| Crystal | Space group | Case | Functional | Volume [Å³/atom] | experiment |
|---|---|---|---|---|---|
| 2H-WSe2 | P63/mmc | - | vdW-DF-cx | 20 | volume 20.26 Å³/atom (diffraction) |
| Sb2Se2Te | C2/m, monoclinic | - | SCAN+rVV10 | 29 | Sb2Se2Te (R3m): volume 28.79 Å³/atom (diffraction) |
| V2Mo2SSe7 | P3m1, trigonal | - | r²SCAN+rVV10 | 20 | - |
| LaTlS2 | P2/m, monoclinic | P2/m order with 67% unlike pairs | r2SCAN | 27 | - |
| Ta2AuAl | I4/mmm, tetragonal | - | LDA | 16 | - |
| Sc4Co3Pd | P4/mmm, tetragonal | - | r2SCAN | 16 | - |
| SrCaIr2Fe2Si4 | C222, orthorhombic | - | r²SCAN+rVV10 | 16 | - |
| NiFe2V3(PO4)6 | P1, triclinic | - | r²SCAN+U | 12 | - |
| SrZrPI | R3m | - | r2SCAN | 28 | - |
| RuB2-type osmium diboride | - | - | rMS-RPBEl | 9 | volume 9.18 Å³/atom (diffraction) |
| aluminum nitride | Pmn21, orthorhombic | - | r2SCAN | 11 | AlN (P63mc): volume 10.43 Å³/atom (diffraction) |
| Tl2AgCuI4 | I-42m, tetragonal | - | r²SCAN+rVV10 | 32 | - |
| Na2Rh2GeSe6 | C2/m, monoclinic | - | r2SCAN | 22 | - |
| PtSn2 | I4/mcm, tetragonal | - | MACE-MPA-0 (machine-learned potential) | 22 | PtSn2 (Fm-3m): volume 22.19 Å³/atom (diffraction) |
| iridium | Pm-3n, cubic | - | r2SCAN | 15 | Ir (Fm-3m): volume 14.15 Å³/atom (diffraction) |
| VAl | Cmmm | - | r2SCAN | 14 | - |
| WPt6Au | P4/mmm, tetragonal | - | r2SCAN | 16 | - |
| PrIr4B4 | P42/n | - | r2SCAN | 13 | - |
| MgTiRhGa | F-43m, cubic | - | WC | 15 | - |
| rock-salt CaTe | Fm-3m | - | r2SCAN | 33 | volume 31.93 Å³/atom (diffraction) |
| In3Ga2BSb6 | P3m1 | +1% biaxial strain in the (11-20) plane | PBEsol | 30 | - |
| ScTiN2 | R-3m | - | r2SCAN | 10 | - |
| Ni3AuCu2Sn2 | Amm2, orthorhombic | +1% uniaxial strain along [001] | PBEsol | 14 | - |
| CsLiTeCl6 | P312, trigonal | - | r2SCAN | 33 | - |